Gd$_{2}$C$_{2}$Cl [No. 15] by r2SCAN meta-GGA => energy above the hull (EAH) 0.0 meV/atom, cohesive energy E$_{c}$ 5.98 eV per atom, N(E$_{F}$) 0.23 per eV per atom, γ$_{bare}$ 2.65 mJ/(mol K²), density ρ 6.74 g/cc
CaLaRh$_{4}$In$_{2}$ [No. 187] by r2SCAN meta-GGA => energy above the hull (EAH) 108 meV/atom, cohesive energy E$_{c}$ 4.60 eV per atom, N(E$_{F}$) 0.53 per eV per atom, γ$_{bare}$ 10.00 mJ/(mol K²), density ρ 8.32 g/cc
Ca$_{2}$MgZn$_{5}$ [No. 63] by r2SCAN meta-GGA => energy above the hull (EAH) 88 meV/atom, cohesive energy E$_{c}$ 1.84 eV per atom, N(E$_{F}$) 0.48 per eV per atom, γ$_{bare}$ 9.12 mJ/(mol K²), density ρ 4.31 g/cc
Zr3AuC2 [P63/mmc] by r2SCAN meta-GGA => energy above the hull (EAH) 19 meV/atom, cohesive energy E$_{c}$ 6.82 eV per atom, N(E$_{F}$) 0.52 per eV per atom, γ$_{bare}$ 7.32 mJ/(mol K²), density ρ 8.71 g/cc, formation enthalpy with spin-orbit coupling -0.879 eV per atom
Ni5As [C2/m] by r2SCAN meta-GGA => energy above the hull (EAH) 64 meV/atom, cohesive energy E$_{c}$ 4.42 eV per atom, N(E$_{F}$) 0.99 per eV per atom, γ$_{bare}$ 14.04 mJ/(mol K²), density ρ 9.31 g/cc
bcc Co by r2SCAN meta-GGA => energy above the hull (EAH) 0.0 meV/atom, cohesive energy E$_{c}$ 4.73 eV per atom, N(E$_{F}$) 0.93 per eV per atom, γ$_{bare}$ 2.18 mJ/(mol K²), density ρ 8.92 g/cc; vs expt.: Co (P63/mmc): cohesive energy 4.44 eV per atom (sublimation energy), Sommerfeld coefficient 4.73 mJ/(mol K²) (low-temperature specific heat); Co (hcp, P63/mmc): density 8.8 g/cm³ (298 K)
V$_{2}$H [No. 141] by r2SCAN meta-GGA => energy above the hull (EAH) 9 meV/atom, cohesive energy E$_{c}$ 4.07 eV per atom, N(E$_{F}$) 0.71 per eV per atom, γ$_{bare}$ 5.01 mJ/(mol K²), density ρ 6.00 g/cc; vs expt.: VH0.5 (alloy): Sommerfeld coefficient 4.54 mJ/(mol K²)
CaBi$_{2}$IrO$_{8}$ [No. 65] by r2SCAN meta-GGA => energy above the hull (EAH) 82 meV/atom, cohesive energy E$_{c}$ 4.34 eV per atom, N(E$_{F}$) 0.11 per eV per atom, γ$_{bare}$ 3.2 mJ/(mol K²), density ρ 7.88 g/cc, formation enthalpy with spin-orbit coupling -1.226 eV per atom
LiBa2OsN4 [P21/m] by r2SCAN meta-GGA => energy above the hull (EAH) 0.0 meV/atom, cohesive energy E$_{c}$ 4.79 eV per atom, N(E$_{F}$) 0.30 per eV per atom, γ$_{bare}$ 5.68 mJ/(mol K²), density ρ 6.37 g/cc, formation enthalpy with spin-orbit coupling -0.672 eV per atom
Cs$_{2}$Yb$_{2}$SbP [No. 99] by r2SCAN+rVV10 => energy above the hull (EAH) 93 meV/atom, cohesive energy E$_{c}$ 3.03 eV per atom, N(E$_{F}$) 0.17 per eV per atom, γ$_{bare}$ 2.46 mJ/(mol K²), density ρ 5.67 g/cc, formation enthalpy with spin-orbit coupling -0.943 eV per atom
Ta2C [Pnnm] by r2SCAN meta-GGA => energy above the hull (EAH) 44 meV/atom, cohesive energy E$_{c}$ 8.50 eV per atom, N(E$_{F}$) 0.23 per eV per atom, γ$_{bare}$ 1.59 mJ/(mol K²), density ρ 15.02 g/cc, formation enthalpy with spin-orbit coupling -0.667 eV per atom; vs expt.: Ta2C (P-3m1): formation enthalpy -200 kJ/mol (derived from data at 1,740 to 1,900 K, at 298 K, from equilibrium pressures of CO); Ta2C (hexagonal): cohesive energy 8.58 eV per atom (atomization energy from thermochemical data at 298 K), density 15.1 g/cm³ (298 K)
LaZn$_{2}$Si$_{2}$ [No. 129] by r2SCAN meta-GGA => energy above the hull (EAH) 60 meV/atom, cohesive energy E$_{c}$ 3.68 eV per atom, N(E$_{F}$) 0.25 per eV per atom, γ$_{bare}$ 2.90 mJ/(mol K²), density ρ 5.77 g/cc
Ru$_{2}$Si [No. 227] by r2SCAN meta-GGA => energy above the hull (EAH) 82 meV/atom, cohesive energy E$_{c}$ 6.11 eV per atom, N(E$_{F}$) 0.61 per eV per atom, γ$_{bare}$ 4.32 mJ/(mol K²), density ρ 9.74 g/cc; vs expt.: Ru2Si (orthorhombic, Pnma): density 9.75 g/cm³
HfNbS$_{4}$ [No. 10] by r2SCAN+rVV10 => energy above the hull (EAH) 71 meV/atom, cohesive energy E$_{c}$ 5.74 eV per atom, N(E$_{F}$) 0.38 per eV per atom, γ$_{bare}$ 5.40 mJ/(mol K²), density ρ 5.19 g/cc, formation enthalpy with spin-orbit coupling -1.443 eV per atom
CoCrTe$_{6}$ [No. 148] by r2SCAN meta-GGA => energy above the hull (EAH) 138 meV/atom, cohesive energy E$_{c}$ 2.80 eV per atom, N(E$_{F}$) 0.37 per eV per atom, γ$_{bare}$ 6.96 mJ/(mol K²), density ρ 7.15 g/cc, formation enthalpy with spin-orbit coupling -0.072 eV per atom
Ba$_{6}$PSe$_{4}$ [No. 63] by r2SCAN+rVV10 => energy above the hull (EAH) 50 meV/atom, cohesive energy E$_{c}$ 4.50 eV per atom, N(E$_{F}$) 0.21 per eV per atom, γ$_{bare}$ 5.5 mJ/(mol K²), density ρ 4.74 g/cc
PuSbOS$_{2}$ [No. 11] by r2SCAN+rVV10 => energy above the hull (EAH) 21 meV/atom, cohesive energy E$_{c}$ 4.86 eV per atom, N(E$_{F}$) 0.48 per eV per atom, γ$_{bare}$ 5.70 mJ/(mol K²), density ρ 7.53 g/cc, formation enthalpy with spin-orbit coupling -1.755 eV per atom
Sc5Ni2Te2 [Pnma] by r2SCAN meta-GGA => energy above the hull (EAH) 0.0 meV/atom, cohesive energy E$_{c}$ 4.62 eV per atom, N(E$_{F}$) 0.66 per eV per atom, γ$_{bare}$ 14.04 mJ/(mol K²), density ρ 5.26 g/cc, formation enthalpy with spin-orbit coupling -0.838 eV per atom
Ba$_{2}$AmIrO$_{6}$ [No. 225] by r2SCAN meta-GGA => energy above the hull (EAH) 0.0 meV/atom, cohesive energy E$_{c}$ 5.53 eV per atom, N(E$_{F}$) 0.24 per eV per atom, γ$_{bare}$ 5.6 mJ/(mol K²), density ρ 8.99 g/cc, formation enthalpy with spin-orbit coupling -2.533 eV per atom
La2Ga2Te [R-3m] by r2SCAN+rVV10 => energy above the hull (EAH) 0.0 meV/atom, cohesive energy E$_{c}$ 4.69 eV per atom, N(E$_{F}$) 0.26 per eV per atom, γ$_{bare}$ 3.10 mJ/(mol K²), density ρ 6.54 g/cc, formation enthalpy with spin-orbit coupling -1.282 eV per atom
Y2MgPt3Ga4 [P-4m2] by r2SCAN meta-GGA => energy above the hull (EAH) 70 meV/atom, cohesive energy E$_{c}$ 4.77 eV per atom, N(E$_{F}$) 0.50 per eV per atom, γ$_{bare}$ 11.9 mJ/(mol K²), density ρ 9.44 g/cc, formation enthalpy with spin-orbit coupling -0.921 eV per atom
Zn$_{3}$Al$_{12}$Ge [No. 123] by r2SCAN meta-GGA => energy above the hull (EAH) 70 meV/atom, cohesive energy E$_{c}$ 3.14 eV per atom, N(E$_{F}$) 0.35 per eV per atom, γ$_{bare}$ 13.1 mJ/(mol K²), density ρ 3.88 g/cc
Ca$_{5}$Mg$_{2}$Ga [No. 55] by r2SCAN meta-GGA => energy above the hull (EAH) 59 meV/atom, cohesive energy E$_{c}$ 2.24 eV per atom, N(E$_{F}$) 0.74 per eV per atom, γ$_{bare}$ 14.00 mJ/(mol K²), density ρ 2.06 g/cc
Y$_{2}$Cu$_{2}$Al [No. 127] by r2SCAN meta-GGA => energy above the hull (EAH) 37 meV/atom, cohesive energy E$_{c}$ 4.27 eV per atom, N(E$_{F}$) 0.74 per eV per atom, γ$_{bare}$ 8.75 mJ/(mol K²), density ρ 5.48 g/cc